Calculated properties

| crystal | symmetry | system | method | remark | result | observed |
|---|---|---|---|---|---|---|
| C in place of Si at the interface of Ag(111) on Si(111) | - | 1.95×10¹⁴ per cm² | hybrid DFT (HSE06) | an idealized interface; the same calculation in r2SCAN failed its lab check | n-type Schottky barrier height 0.83 eV; Schottky barrier height for holes 0.32 eV | - |
| Bi2OSe2 | P4/nmm | - | r²SCAN and r²SCAN+rVV10 | - | electronic part of the relative permittivity (εel) 16.7; refractive index 4.09; optical anisotropy Δn 1.310; normal-incidence reflectance below the band gap 0.368; αel 23.9 Å³ per formula unit; highest infrared-active longitudinal optical mode frequency 480 cm⁻¹ | - |
| ZrMn6Sn6 | P6/mmm | - | DFT (r2SCAN) | - | vibrational free energy F_vib at T = 50 K 26 meV per atom; vibrational free energy F_vib at T = 100 K 21 meV per atom; vibrational free energy F_vib at T = 200 K -1 meV per atom; vibrational free energy F_vib at T = 298 K -34 meV per atom; vibrational free energy F_vib at T = 600 K -180 meV per atom; vibrational free energy F_vib at T = 1000 K -433 meV per atom | - |
| CaRhIrGa2 | P4/nmm | - | DFT (r2SCAN) | - | energy width ΔE of the hyperbolic window 0.00 eV; avg. Im ε_inter for λ from 800 to 2500 nm 38 | - |
| GaAl2As3 | P31m | - | TPSS | - | effective mass of electrons 0.11 m₀ | - |
| Mg5Bi | Pmmn | - | DFT (r2SCAN) | - | Bi 6s partial density of states at the Fermi level per eV per Bi atom 0.024; Bi 6p partial density of states at the Fermi level per eV per Bi atom 0.30 | - |
| Co2NiCu3Sn6 | R-3 | at 4 GPa | hybrid DFT (HSE06) | - | near-Fermi-level density of states (DOS, window half-width ≈ 0.4 eV) 0.384 states/eV per atom | - |
| Ca2NH(110) slab | Fd-3m | 8.8 Å film | WC | doubtful: it includes the strain energy of another functional's geometry | surface energy σ 1.26 J/m² | - |
| Ba2Ca2Sb2S | I4/mmm | electrons | HSE06 + spin-orbit coupling | - | Seebeck coefficient at room temperature and a carrier concentration of 1e+18 cm⁻³ -348 μV K⁻¹; Seebeck coefficient at room temperature and a carrier concentration of 1e+19 cm⁻³ -165 μV K⁻¹; Seebeck coefficient at room temperature and a carrier concentration of 1e+20 cm⁻³ -52 μV K⁻¹ | - |
| Zn4FeSe5 | R3m | - | r²SCAN shifted to the HSE06 gap | - | calculated absorption threshold measured from the band-gap energy 0.14 eV; photon energy hν at the 10 per micron onset of direct absorption 3.93 eV; coefficient of direct absorption for 589 nm light 0.00 per μm; photovoltaic efficiency limit of a 0.5 μm film from direct optical transitions 8.9 % | - |
| Nb4VMn5 | P4/mmm | - | DFT (r2SCAN) | - | ρλ figure of merit along the worst transport axis 72.8 ×10⁻¹⁶ Ω m² | - |
| CoNiPd | C2/m | - | DFT (r2SCAN) | - | average Co Bader charge 0.30 e; average Ni Bader charge 0.04 e; average Pd Bader charge -0.34 e | - |
| K3BrF2 | Immm | - | r²SCAN+rVV10 | - | E_hull 27 meV per atom; cohesive energy per atom 3.61 eV/atom; crystal density 2.65 g/cm^3 | - |
| ordered Ga0.25In0.75As | P2/m | - | HSEsol | - | calculated band gap Eg 0.00 eV | Ga0.25In0.75As (alloy, F-43m): band gap = 0.57 eV (12 K, band-to-band photoluminescence peak) |
| GaAl2Te3 | C2/m | - | r²SCAN and r²SCAN+rVV10 | - | electronic part of the relative permittivity (εel) 7.47; vibrational part of the static dielectric constant 1.75; refractive index 2.73; optical anisotropy Δn 0.343; normal-incidence reflectance below the band gap 0.215; αel 30.5 Å³ per formula unit | - |
| Cs4H2ClF | Imma | - | r²SCAN+rVV10 | - | V/N 32.6 Å^3/atom | - |